First-principles data

We ran DFT-r2SCAN on intermetallic CuAuZn3 (P21/m, No. 11) and found that its energy above hull is 58 meV/atom, its cohesive energy is 2.46 eV/atom, its states at Fermi level is 0.23 per eV per atom, its unenhanced Sommerfeld coefficient is 2.75 mJ/(mol K²), its density is 10.47 g/cm³ and its formation energy with spin-orbit coupling is -0.115 eV/atom.

We ran DFT-r2SCAN on Sc3Hf2TiN6 (scandium hafnium titanium nitride) (C2/m, No. 12) and found that its energy above hull is 18 meV/atom, its cohesive energy is 6.95 eV/atom, its states at Fermi level is 0.27 per eV per atom, its unenhanced Sommerfeld coefficient is 7.6 mJ/(mol K²), its density is 7.76 g/cm³ and its formation energy with spin-orbit coupling is -2.092 eV/atom.

When CrSb2 (chromium antimonide) (Pnnm, No. 58) is calculated with DFT-r2SCAN, the energy above hull is 16 meV/atom, the cohesive energy is 2.94 eV/atom, the states at Fermi level is 0.24 per eV per atom, the unenhanced Sommerfeld coefficient is 1.71 mJ/(mol K²), the density is 6.98 g/cm³ and the formation energy with spin-orbit coupling is -0.081 eV/atom. Experiment gives it a Sommerfeld coefficient of 0 mJ/(mol K²) (roughly, within experimental error, below 7 K, from the heat capacity, on a single crystal) and a density of 7.24 g/cm³ (loellingite).

We ran DFT-r2SCAN on Heusler Rh2MnPb and found that its energy above hull is 4 meV/atom, its cohesive energy is 4.52 eV/atom, its states at Fermi level is 0.32 per eV per atom, its unenhanced Sommerfeld coefficient is 3.00 mJ/(mol K²), its density is 12.1 g/cm³ and its formation energy with spin-orbit coupling is -0.267 eV/atom.

When CrRh2Pd (R-3m) is calculated with DFT-r2SCAN, the energy above hull is 80 meV/atom, the cohesive energy is 4.69 eV/atom, the states at Fermi level is 0.87 per eV per atom, the unenhanced Sommerfeld coefficient is 8.16 mJ/(mol K²) and the density is 10.89 g/cm³.

When BaAu2Ga2Sn (P-3m1) is calculated with DFT-r2SCAN, the energy above hull is 120 meV/atom, the cohesive energy is 3.41 eV/atom, the states at Fermi level is 0.39 per eV per atom, the unenhanced Sommerfeld coefficient is 5.52 mJ/(mol K²), the density is 9.13 g/cm³ and the formation energy with spin-orbit coupling is -0.448 eV/atom.

We ran DFT-r2SCAN on Li2BaAl2Ge2 (lithium barium aluminum germanide) (R-3m, No. 166) and found that its energy above hull is 0.0 meV/atom, its cohesive energy is 3.36 eV/atom, its states at Fermi level is 0.14 per eV per atom, its unenhanced Sommerfeld coefficient is 2.24 mJ/(mol K²) and its density is 4.00 g/cm³.

We ran DFT-r2SCAN on Y6As5F (C2/m, No. 12) and found that its energy above hull is 91 meV/atom, its cohesive energy is 5.25 eV/atom, its states at Fermi level is 0.29 per eV per atom, its unenhanced Sommerfeld coefficient is 8.3 mJ/(mol K²) and its density is 5.42 g/cm³.